formula & symmetry & functional & polycrystalline shear modulus G [GPa] & polycrystalline elastic modulus E [GPa] & ν (polycrystalline) & elastic stiffness coefficient c11 [GPa] & elastic stiffness coefficient c12 [GPa] & elastic stiffness coefficient c13 [GPa] & experiment \\
\hline
alpha-titanium & - & BEEF-vdW & 47.9 & 126 & 0.316 & 180 & 83.4 & 77.3 & shear modulus 45 GPa (polycrystal, 298 K, commercial purity, grade 1, typical, torsion), Young's modulus 120 GPa (typical value), Poisson's ratio 0.32 (α hcp), C11 162.4 GPa (single crystal), C12 92 GPa (hcp alpha, single crystal, ultrasonic), C13 67.16 GPa (hcp, single crystal, 298 K) \\
NaNO2 & Imm2 & r2SCAN+D3 & 13.3 & 35.1 & 0.321 & 40.4 & 27.9 & 11.6 & - \\
pentatitanium trisilicide (Ti₅Si₃) & P6₃/mcm & AM05 & 102 & 249 & 0.224 & 303 & 120 & 58.0 & shear modulus 96 GPa (single crystal, Hill average of elastic constants measured by resonance), Young's modulus 225 GPa (Mn5Si3 type), Poisson's ratio 0.22 (hexagonal D88 (Mn5Si3 type), single crystal, derived from measured single-crystal elastic constants), C11 285 GPa (hexagonal Ti5Si3, 298 K), C12 106 GPa (single crystal, rectangular parallelepiped resonance), C13 53 GPa \\
beta-B₂HfO₅ & - & optB86b-vdW & 142 & 353 & 0.246 & 402 & 143 & 109 & - \\